Calculated properties

tetragonal LaOF / DFT (r2SCAN) / ΔEf: -4.16 eV atom⁻¹ [expt.: LaOF (R-3m): formation enthalpy -1211 kJ/mol (powder, 298 K, oxide melt drop solution calorimetry)]
Cs3ZnH5 in I4/mcm, Cs vacancy, site 8h at 0.18 0.68 0, in equilibrium with the phases into which the crystal would decompose / r2SCAN with HSE06 band edges (remark: further charges may be stable) / energy of formation for net charge 0 with the electron chemical potential at the VBM: 2.77 eV / energy of formation for net charge -1 with the electron chemical potential at the VBM: 3.40 eV
Y11Au4In9 in Cmmm / DFT (r2SCAN) / density of states at the Fermi level: 0.51 per eV per atom
orthorhombic perovskite ScAlO₃ / hybrid DFT (HSE06) / electron Fermi-surface complexity factor calculated with the HSE06 hybrid functional: 2.9 / effective mass m* of electrons along the axis of smallest mass from the HSE06 hybrid functional: 2.02 mₑ / HSE06 conduction-band effective mass in the heavy-mass direction: 29.33 mₑ / minimum vertical separation between the two lowest conduction bands near the CBM (HSE06): 0.00 eV / assured electron Fermi-surface complexity factor Nv*K* at the HSE06 level: 2.7 / assured HSE06 electron DOS effective mass: 5.42 mₑ
NiCu₂ in No. 12 / DFT (r2SCAN) / density of states at the Fermi level: 0.53 per eV per atom
CsSrBiBr₆ in No. 149 / r2SCAN+rVV10 / electron band mass: 1.00 mₑ
VOSe in No. 156 / r2SCAN+rVV10 / net spin moment: 0.39 μB per atom
Rb₂CdPuS₄ in No. 10 / r2SCAN+rVV10 / first-neighbor distance r(Pu–S): 2.69 angstrom / first-neighbor distance r(Cd–S): 2.75 angstrom / first-neighbor distance r(Rb–S): 3.24 angstrom
La₂O in No. 123 / DFT (r2SCAN) / spectral width of the hyperbolic regime: 0.00 eV / average interband contribution to Im(ε) in the 800–2500 nm range: 36
cubic antiperovskite Ca₃SbN / DFT (r2SCAN) / E_form of the lowest-energy stoichiometric antisite pair: 8.40 eV
Zr₄Mo₃ in No. 191 / DFT (r2SCAN) / ε1 at 633 nm: -7.1 / ε″(633 nm): 36
ZrCu3S4 in P-43m / SOGGA / volume per atom: 20.1 A^3/atom
HgZnS2 in Cm / DFT (r2SCAN) / C11: 112 GPa / C12: 40.9 GPa / C13: 51.5 GPa / C22: 101 GPa / C23: 55.5 GPa / C33: 102 GPa
Sr₃Ga₂O₆ in No. 139 / DFT (LDA) / K0: 136 GPa
LaGaAl₃ in No. 107 / DFT-PBEsol / ΔEf: -0.43 eV atom⁻¹
CuInSiS₄ in No. 82 / DFT (r2SCAN) / modulus of the sulfur nuclear quadrupole coupling e²Qq/h: 19.0 MHz / position of the highest-frequency peak in the sulfur NQR spectrum: 10.1 MHz
PdAuSn8 in C222, 1 + 1 superlattice / DFT (r2SCAN) / density of states N(E) averaged over approximately EF ± 0.4 eV: 0.380 states/eV per atom
SrNiCoF₆ in No. 163 / hybrid DFT (HSE06) / calculated minimum direct energy gap: 5.20 eV
W₃Si₄ in No. 139 / DFT (r2SCAN) / first-neighbor distance r(W–Si): 2.56 angstrom
Ga2Se3 in I41md / DFT (r2SCAN) / Kurtz–Perry effective second-harmonic generation coefficient dKP: 4.50 pm/V / largest second-harmonic generation d coefficient for all-parallel polarisations: 9.97 pm/V / Miller's delta: 0.046 pm/V
FeNi₂Rh in No. 119 / DFT (r2SCAN) / ε1 at 633 nm: -6.0 / ε″(633 nm): 36
Co₂NiSb₆ in No. 162 / DFT (r2SCAN) / free-carrier plasma frequency: 3.89 eV / RMS Fermi velocity: 5.14 ×10⁵ m/s / ρ·λ: 17.4 ×10⁻¹⁶ Ω m² / minimum unscreened plasma frequency: 3.60 eV / largest intraband plasma frequency: 4.40 eV / electrical resistivity times electron mean free path (ρ·λ) for transport along the best axis: 13.5 ×10⁻¹⁶ Ω m²
C14H14B2N2NiO8S4 in P-1 / r2SCAN+rVV10 / first-neighbor distance r(H–O): 0.97 angstrom / first-neighbor distance r(N–H): 1.04 angstrom / first-neighbor distance r(H–C): 1.08 angstrom / first-neighbor distance r(C–O): 1.23 angstrom / first-neighbor distance r(B–O): 1.35 angstrom / dNN(C–C): 1.38 angstrom
Cs₂Cu₂TiSe₄ in No. 132, temp. 300 K / r2SCAN+rVV10 / κ_lat (a axis): 2.1 W/mK / κ_lat (b axis): 2.1 W/mK / LTC along the c-axis: 1.4 W/mK